formula	symmetry	functional	result	experiment
NbIrPb	F-43m	DFT-r2SCAN	lowest optical phonon at the zone centre (negative if imaginary) 157.1 cm⁻¹; mean linear thermal expansion coefficient at 300 K 6.596 10⁻⁶/K; mean Grüneisen parameter at 300 K 1.801; heat capacity at constant pressure at 300 K 72.27 J/(mol K); entropy at 298.15 K 109.41 J/(mol K)	-
LaCN2F	Cmcm, no. 63	DFT-PBEsol	lowest optical phonon at the zone centre (negative if imaginary) 94.96 cm⁻¹; mean linear thermal expansion coefficient at 300 K 13.42 10⁻⁶/K; mean Grüneisen parameter at 300 K 1.790; heat capacity at constant pressure at 300 K 93.65 J/(mol K); entropy at 298.15 K 105.60 J/(mol K)	-
InAl3Sb4	P-4m2	PET-OMAD-S (machine-learned potential)	lowest optical phonon at the zone centre (negative if imaginary) 44.18 cm⁻¹; mean linear thermal expansion coefficient at 300 K 2.695 10⁻⁶/K; mean Grüneisen parameter at 300 K 0.309; heat capacity at constant pressure at 300 K 185.36 J/(mol K); entropy at 298.15 K 286.40 J/(mol K)	-
Cr3Si-type Mo3Al	-	PET-OMAD-S (machine-learned potential)	lowest optical phonon at the zone centre (negative if imaginary) 164.1 cm⁻¹; mean linear thermal expansion coefficient at 300 K 6.076 10⁻⁶/K; mean Grüneisen parameter at 300 K 1.662; heat capacity at constant pressure at 300 K 90.12 J/(mol K); entropy at 298.15 K 99.52 J/(mol K)	linear thermal expansion coefficient = 8 10⁻⁶/K (approximate)
In2AsSb	Pmm2, no. 25	DFT-PBEsol	lowest optical phonon at the zone centre (negative if imaginary) 32.49 cm⁻¹; mean linear thermal expansion coefficient at 300 K 4.537 10⁻⁶/K; mean Grüneisen parameter at 300 K 0.514; heat capacity at constant pressure at 300 K 96.24 J/(mol K); entropy at 298.15 K 169.52 J/(mol K)	-
AgTlS	Pnma, no. 62	PET-OMAD-S (machine-learned potential)	lowest optical phonon at the zone centre (negative if imaginary) 24.47 cm⁻¹; mean linear thermal expansion coefficient at 300 K 29.88 10⁻⁶/K; mean Grüneisen parameter at 300 K 1.288; heat capacity at constant pressure at 300 K 74.82 J/(mol K); entropy at 298.15 K 152.07 J/(mol K)	standard entropy = 136.7 J/(mol K) (298 K, EMF)
Ti4BN3	Pm-3m, no. 221	DFT-PBEsol	lowest optical phonon at the zone centre (negative if imaginary) 273.0 cm⁻¹; mean linear thermal expansion coefficient at 300 K 6.665 10⁻⁶/K; mean Grüneisen parameter at 300 K 1.744; heat capacity at constant pressure at 300 K 145.20 J/(mol K); entropy at 298.15 K 109.84 J/(mol K)	-
cinnabar-type HgSe	P3221	DFT-PBEsol	lowest optical phonon at the zone centre (negative if imaginary) 25.37 cm⁻¹; mean linear thermal expansion coefficient at 300 K 23.34 10⁻⁶/K; thermal expansion coefficient across the c axis at 300 K 24.45 10⁻⁶/K; thermal expansion coefficient along the c axis at 300 K 21.12 10⁻⁶/K; mean Grüneisen parameter at 300 K 1.351; heat capacity at constant pressure at 300 K 49.96 J/(mol K)	HgSe (F-43m): linear thermal expansion coefficient = 5.5 10⁻⁶/K (300 K), Grüneisen parameter = 0.17 (high-temperature value, thermal expansion), heat capacity = 49.8 J/(mol K) (300 K); HgSe (sphalerite, F-43m): linear thermal expansion coefficient = 5.46 10⁻⁶/K (300 K)
Mg2PtAg	Fm-3m, no. 225	DFT-r2SCAN	lowest optical phonon at the zone centre (negative if imaginary) 90.73 cm⁻¹; mean linear thermal expansion coefficient at 300 K 16.21 10⁻⁶/K; mean Grüneisen parameter at 300 K 2.075; heat capacity at constant pressure at 300 K 97.08 J/(mol K); entropy at 298.15 K 144.52 J/(mol K)	-
NiCu2In	P4/mmm, no. 123	DFT-r2SCAN	lowest optical phonon at the zone centre (negative if imaginary) 128.0 cm⁻¹; mean linear thermal expansion coefficient at 300 K 15.89 10⁻⁶/K; mean Grüneisen parameter at 300 K 2.320; heat capacity at constant pressure at 300 K 99.76 J/(mol K); entropy at 298.15 K 143.76 J/(mol K)	-
NiP2	Pnnm	DFT-r2SCAN	lowest optical phonon at the zone centre (negative if imaginary) 174.4 cm⁻¹; mean linear thermal expansion coefficient at 300 K 7.286 10⁻⁶/K; mean Grüneisen parameter at 300 K 1.315; heat capacity at constant pressure at 300 K 63.00 J/(mol K); entropy at 298.15 K 57.48 J/(mol K)	NiP2 (C2/c): standard entropy = 73.3 J/(mol K) (298 K); NiP2 (cubic pyrite type, Pa-3): heat capacity = 66.96 J/(mol K) (ceramic, 303.64 K, calorimetry with 4He cooling)
PtPd2	I4/mmm, no. 139	DFT-r2SCAN	lowest optical phonon at the zone centre (negative if imaginary) 111.8 cm⁻¹; mean linear thermal expansion coefficient at 300 K 10.77 10⁻⁶/K; mean Grüneisen parameter at 300 K 2.498; heat capacity at constant pressure at 300 K 77.40 J/(mol K); entropy at 298.15 K 116.70 J/(mol K)	-